First-principles data

Q: What does r2SCAN give for CrPd4Au [C2/m]?
A: The d(log moment)/d(log volume) is 0.54 and the bulk modulus B is 166 GPa.

Q: What does r2SCAN+rVV10 give for SrAs2 [P2_1/m]?
A: The imaginary dielectric function ε2 (interband only) at 3 eV is 11 and the imaginary dielectric function ε2 (interband only) at 5 eV is 9.8.

Q: What does r2SCAN+rVV10 with HSE06 band edges give for an Er monovacancy (V_Er) in Cs2NaErCl6 [Fm-3m] (remark: further charges may be stable)?
A: The unpaired electron count excluding 4f shells at charge +3 is 0.00, the unpaired electron count excluding 4f shells at charge +1 is 0.00, the unpaired electron count excluding 4f shells at charge -2 is 1 and the unpaired electron count excluding 4f shells at charge -3 is 0.00.

Q: What does r2SCAN give for K3ClF6 [P2_1/c]?
A: The principal EFG component Vzz at the Cl site is -74.7 ×10²¹ V/m², the (Vxx − Vyy)/Vzz at the Cl site is 0.01, the abs(CQ) for Cl is 148 MHz and the frequency of the uppermost Cl NQR line is 73.8 MHz.

Q: What does r2SCAN give for ordered RuSb1.5P0.5 [Pm]?
A: The vibrational free energy F_vib at T = 50 K is 35 meV per atom, the vibrational free energy F_vib at T = 100 K is 32 meV per atom, the vibrational free energy F_vib at T = 200 K is 16 meV per atom, the vibrational free energy F_vib at T = 298 K is -11 meV per atom, the vibrational free energy F_vib at T = 600 K is -135 meV per atom and the vibrational free energy F_vib at T = 1000 K is -358 meV per atom.

Q: What does PET-MAD-S 1.6+D3(BJ) (machine-learned potential) give for KSnAlF6 [P1] (remark: doubtful)?
A: The lowest zone-center optical phonon frequency (negative if imaginary) is 37.12 cm⁻¹.

Task: estimate the r2SCAN+rVV10 result for CaS(100) (Fm-3m) on a BN(0001) (P6_3/mmc) substrate.
Answer: ideal work of separation (W_sep) 0.322 J/m^2, shortest interfacial contact distance 3.44 Å and interface dipole barrier 0.337 eV

Q: What does r2SCAN+rVV10 give for MnC12N4H8Se2Cl2 [P-1]?
A: The average frequency weighted by the Mn partial VDOS is 148 cm⁻¹, the average frequency weighted by the C partial VDOS is 860 cm⁻¹, the average frequency weighted by the N partial VDOS is 636 cm⁻¹, the average frequency weighted by the H partial VDOS is 1653 cm⁻¹, the average frequency weighted by the Se partial VDOS is 185 cm⁻¹ and the average frequency weighted by the Cl partial VDOS is 158 cm⁻¹.

Task: estimate the r2SCAN result for InSbO4 [I4_1md].
Answer: shear modulus 75 GPa and elastic modulus (E) 198 GPa

Task: estimate the r2SCAN result for BaMgPdAl [R3m].
Answer: principal EFG component Vzz at the Ba site -10.1 ×10²¹ V/m², (Vxx − Vyy)/Vzz at the Ba site 0.00, abs(CQ) for Ba 57.5 MHz, frequency of the uppermost Ba NQR line 28.7 MHz, principal EFG component Vzz at the Mg site 2.80 ×10²¹ V/m² and (Vxx − Vyy)/Vzz at the Mg site 0.00

Q: What does r2SCAN give for Zr5Co2Ir [I4/mcm]?
A: The ⟨V_Bader⟩(Zr) is 15.7 Å³, the ⟨V_Bader⟩(Co) is 19.2 Å³ and the ⟨V_Bader⟩(Ir) is 30.6 Å³.

Task: estimate the r2SCAN result for the Zr2NiP2 (10-10) surface [P6_3/mmc] (terminated by P (out of Zr2P), with 2 Zr (out of Zr2P) and Ni2P2 beneath).
Answer: vacuum work function 4.13 eV

Task: estimate the r2SCAN result for Zr5SnSi2 [I4/mcm].
Answer: D(EF) 0.80 per eV per atom

Q: What does r2SCAN+rVV10 with HSE06 band edges give for a Te monovacancy (V_Te) in ordered Mg0.5Cd0.5Te [Cm] (2a position (0.31, 0, 0.44), optimal growth conditions for forming this defect)?
A: The formation energy ΔEf with the Fermi level at the center of the bandgap is 2.18 eV.

Q: What does r2SCAN+rVV10 give for AgNbO(SeO3)2 [Cmcm]?
A: The volume is 13.7 A^3/atom.
Measurements on it find a volume of 14.10 Å³/atom (293 K, diffraction).

Q: What does r2SCAN give for Sc3Co2Sn4 [C2/m]?
A: The N(EF) including spin-orbit coupling is 0.46 per eV per atom.

Q: What does r2SCAN give for TiRhPtAu [I-4m2]?
A: The CIELAB lightness L* is 81, the a* value is 2, the CIELAB b* is -6 and the C* value in CIELAB color space is 6.

Task: estimate the r2SCAN result for Y2MgS4 [Cmc2_1].
Answer: C11 162 GPa, C12 40.8 GPa, C13 40.8 GPa, C22 117 GPa, C23 55.8 GPa and C33 127 GPa

Task: estimate the r2SCAN result for NbPd2Au [Pm].
Answer: theoretical VBM–CBM gap 0.00 eV

Task: estimate the r2SCAN+rVV10 result for CuPd(110)/monoclinic tungsten trioxide-type WO3(001).
Answer: interfacial distance 1.69 Å

Q: What does r2SCAN with spin–orbit coupling give for LuBiO4 [P2/c] (remark: The undoped crystal's own electrons and holes change the coefficient by 10 μV/K or more up to 10¹⁹ per cm³ at 900 K, and the second set's often at heavier doping and lower temperature too. Those values, of which some even have their sign reversed, hang on the gap, and on giving electrons and holes the same relaxation time. r2SCAN usually makes a gap too narrow. HSE06 gives these bands a gap of 2.06 eV)?
A: The relaxation-time-normalized electrical conductivity of the undoped crystal at 600 K is 0.0012 ×10¹⁸ per Ω m s and the relaxation-time-normalized electrical conductivity of the undoped crystal at 900 K is 0.046 ×10¹⁸ per Ω m s.

Q: What does mBJ give for ordered Sn0.25Si0.75O2 [Pmmm] (in the GeSi3O8 lattice)?
A: The theoretical VBM–CBM gap is 5.92 eV.

Task: estimate the HSE06 result for Zr at the La position (Zr_La) in La4Al2O9 [P2_1/c] (4e (0.47, 0.58, 0.19)).
Answer: (+/0) level relative to the valence band maximum 5.12 eV, donor ionization energy (+/0) 0.59 eV, acceptor ionization energy (0/-) 5.44 eV and (0/-) level's depth below the conduction band minimum 0.28 eV

Q: What does r2SCAN+rVV10 give for LiPb(10-11) (R-3m) on an YRh2(100) (Fd-3m) substrate?
A: The ideal work of separation (W_sep) is 2.20 J/m^2, the shortest interfacial contact distance is 2.61 Å and the contact potential across the interface is -0.236 eV.